Simulation summary

Formula & Space group & Case & Functional & Remark & Result & lab value \\
\hline
eveite (AsHMn2O5) & - & at a temperature of 300 K & r²SCAN+U & - & upper cut-off frequency enclosing 50% of the integrated spectral thermal conductivity κ(ω) 49 cm^-1; upper cut-off frequency enclosing 90% of the integrated spectral thermal conductivity κ(ω) 143 cm^-1 & - \\
C8H10N4O2 & No. 2 & - & r²SCAN+rVV10 & - & hole mass 7° off [101] 1.2 m0; hole mass 18° off [110] 13 m0; hole mass 23° off [1−1−1] 34 m0 & - \\
Cu2S2Se2TiZn & No. 5 & - & PET-OMat-S (machine-learned potential) & - & mean atomic volume 20.8 A^3/atom & - \\
Bi12InRh4 & No. 204 & - & r²SCAN+rVV10 & - & plasma energy ħω_p 2.61 eV; RMS Fermi velocity 4.60 ×10⁵ m/s; λ × ρ_0 34.8 ×10⁻¹⁶ Ω m² & - \\
Mn3Ta & No. 156 & - & DFT-r2SCAN & - & shear modulus G 103 GPa; Young's modulus E 234 GPa; Poisson's ratio (μ) 0.14; density 10.2 g/cm³; modulus of hydrostatic compression 106 GPa; elastic anisotropy index Aᵁ 0.05 & - \\
Pd8Pt2Sb & No. 12 & - & DFT-r2SCAN & - & antimony electric field gradient (V_zz) -2.12 ×10²¹ V/m²; quadrupole asymmetry parameter for antimony 0.76; magnitude of the Sb quadrupole coupling constant 27.8 MHz; highest pure quadrupole resonance frequency of antimony 7.65 MHz & - \\
AlGaSe5Sr2 & No. 36 & aluminum vacancy defect, defect formation energy minimized over growth conditions & r²SCAN+rVV10 with HSE06 band edges & further charges may be stable & formation energy at the VBM for charge state -3 4.72 eV & - \\
AuSbSn & No. 216 & - & PET-OMat-S (machine-learned potential) & - & lowest optical-branch frequency at the BZ center (negative for an imaginary mode) 78.09 cm^-1 & - \\
ZrRhPdSn & F-43m & - & DFT-r2SCAN & - & ⟨q_Bader⟩(Zr) 1.70 e; ⟨q_Bader⟩(Rh) -1.11 e; ⟨q_Bader⟩(Pd) -0.81 e; ⟨q_Bader⟩(Sn) 0.22 e & - \\
Y (0001)/YF3 (001) (β-YF3 type) stack & - & - & r²SCAN+rVV10 & this method failed a lab check: a work of adhesion's change between two substrates & interfacial work of separation 1.25 J/m^2; work of adhesion (capped at twice the metal surface energy) 1.25 J/m^2; angle of contact 88.1 deg & - \\
MgF2 (110) [P42/mnm]/Si (110) [Fd-3m] interface & - & - & r²SCAN+rVV10 with HSE06 band edges & - & valence-band edge of MgF2 above that of Si -6.03 eV; conduction-band edge of MgF2 above that of Si 2.49 eV & - \\
La6Mg2Y & No. 69 & - & DFT-r2SCAN & - & ⟨q_Bader⟩(La) 0.25 e; ⟨q_Bader⟩(Y) -0.15 e; ⟨q_Bader⟩(Mg) -0.68 e & - \\
AgO8V3 & No. 11 & - & G₀W₀@r²SCAN, with spin-orbit coupling where it matters, averaged at 300 K, over all directions & - & average effective mass of holes in one-shot GW 7.59 m0 & - \\
I2Rb & No. 139 & - & DD-RSH-CAM & - & calculated bandgap 3.64 eV & - \\
PtRuY2(001) slab & No. 123 & half a layer of Pt termination above Y & DFT-r2SCAN & - & displacement of surface platinum atoms away from the middle of the slab -0.31 Å & - \\
scheelite-type CaMoO4 & I41/a & (001) surface, 11.3 Å film & LAK & doubtful: it includes the strain energy of another functional's geometry & γ_surf 0.63 J/m^2 & - \\
CoCrGaO4 & No. 91 & - & r²SCAN+U & - & mean Co on-site force constant 190 N/m; mean Ga on-site force constant 278 N/m; mean Cr on-site force constant 387 N/m; mean O on-site force constant 234 N/m & - \\
GaLiPtZr & No. 216 & - & HSE12s & - & photon energy at which the absorption coefficient reaches 10 μm⁻¹ 2.354 eV; R at 589 nm 45.07 %; n(589 nm) 5.085; extinction coefficient κ (λ = 589 nm) 0.011; n(193 nm) 1.828; extinction coefficient κ (λ = 193 nm) 3.158 & - \\
PdY2Zn & No. 123 & - & DFT-r2SCAN & - & average volume of yttrium atoms by Bader partitioning 16.5 Å3; average volume of palladium atoms by Bader partitioning 29.4 Å3; average volume of zinc atoms by Bader partitioning 25.4 Å3 & - \\
P63/mmc AuSn(10-11) on Fm-3m GeTe(100) & - & - & r²SCAN+rVV10 & this method failed a lab check: work of separation & interfacial work of separation 0.88 J/m^2 & - \\
cesium arsenate & No. 62 & - & DFT-r2SCAN & - & α_e 3.76; polaron binding energy for electrons 111 meV; polaronic electron mass 1.0 m0; Fröhlich α (holes) 12.4; effective longitudinal optical phonon frequency 28 meV & - \\
LiO3Sc2(010) slab & No. 65 & - & DFT-r2SCAN & - & electron work function 1.27 eV & - \\
Ge2N2O & No. 36 & uniaxial [100] strain of +0.75% & BLYP & - & calculated minimum direct band gap 2.997 eV & - \\
BiCa & - & (10-10)-cut slab, ~13 Å thick, outermost Ca replaced by Mg & SG4 & - & electron work function 4.34 eV & - \\
NiPtZr4 & No. 97 & - & DFT-r2SCAN & - & Zr 4d contribution to N(E_F) in states per eV per Zr atom 1.09; Ni 3d contribution to N(E_F) in states per eV per Ni atom 0.40; Pt 5d contribution to N(E_F) in states per eV per Pt atom 0.18 & - \\
Ni (111)/SnO2 (101) (rutile type) stack & - & - & r²SCAN+rVV10 & this method failed a lab check: a work of adhesion's change between two substrates & interfacial work of separation 2.20 J/m^2; work of adhesion (capped at twice the metal surface energy) 2.20 J/m^2; angle of contact 96 deg & - \\
YGe3 (001) [Cmcm] on Fe3Al2Si4 (001) [Cmcm] & - & - & r²SCAN+rVV10 & - & interfacial work of separation 2.93 J/m^2; minimum interfacial distance 2.31 Å; Φ(YGe3) − Φ(Fe3Al2Si4) 0.12 eV & - \\
BaCrIO6 & No. 149 & - & DFT-r2SCAN & - & Ba 5p orbital occupancy per atom 5.9; VBM-referenced center of mass of the occupied Ba 5p partial DOS -11.28 eV; Cr 3d orbital occupancy per atom 4.1; VBM-referenced center of mass of the occupied Cr 3d partial DOS -1.92 eV; I 5p orbital occupancy per atom 1.4; VBM-referenced center of mass of the occupied I 5p partial DOS -7.21 eV & - \\
GaPd & No. 62 & - & PET-MAD-S 1.6 (machine-learned potential) & - & mean atomic volume 15.3 A^3/atom & GaPd (P213): volume = 14.68 Å³/atom (295 K, diffraction) \\
La6Bi5Sb & C2/m & - & r²SCAN+rVV10 & - & shear modulus G 31.1 GPa; Young's modulus E 78.2 GPa; Poisson's ratio (μ) 0.26; density 7.67 g/cm³; modulus of hydrostatic compression 53.7 GPa; elastic anisotropy index Aᵁ 1.6 & - \\
LaYO3 & Imma & (010) surface, ending in half a plane of LaO over O & DFT-r2SCAN & - & mean in-plane tensile surface stress 0.3 N/m & - \\
Ag3FSe3Te & No. 160 & - & DFT-PBEsol & - & median ħω of optical transitions 2.718 eV; orientationally averaged effective hole mass (harmonic average) 0.515 m0 & - \\